Simulation summary

PBEsol predicts that Ti2AuC (P6_3/mmc) has an average DOS within approximately ±0.2 eV of the Fermi level of 0.790 states/eV per atom, a Hill-averaged shear modulus G_H of 69.52 GPa, an aggregate Young's modulus Y (VRH) of 184.3 GPa, a C11 of 270.9 GPa, a C12 of 151.4 GPa and a C13 of 102.0 GPa.
PBEsol+SOC predicts that Mn3Sn (Fm-3m) (-4.5% uniaxial strain along [001]) (remark: not the ground state; doubtful) has an average DOS within approximately ±0.2 eV of the Fermi level of 0.716 states/eV per atom, a largest local spin magnetic moment μ_spin of 2.916 Bohr magnetons and a largest orbital moment magnitude on any atom of 0.023 Bohr magnetons. Measurements on unstrained Mn3Sn (phase not stated) find an ordered moment of 3 μB (for Mn, approximate, non-collinear 120 degree order).
BLYP gives NbPd3Pt5 (Imm2) (remark: doubtful: the average over energy may be far from the value at the Fermi level itself, and can even change the other way) an average DOS within approximately ±0.2 eV of the Fermi level of 0.841 states/eV per atom.
MVS gives L12 CrPt3 (Pm-3m) an average DOS within approximately ±0.2 eV of the Fermi level of 1.263 states/eV per atom, an avg. Fermi velocity v_F of 3.395 10⁵ m/s, a spin polarization near E_F of 47.33 % and a largest local spin magnetic moment μ_spin of 3.271 Bohr magnetons. Experiment gives it an ordered moment of 2.88 μB (for Cr, polarized neutron diffraction).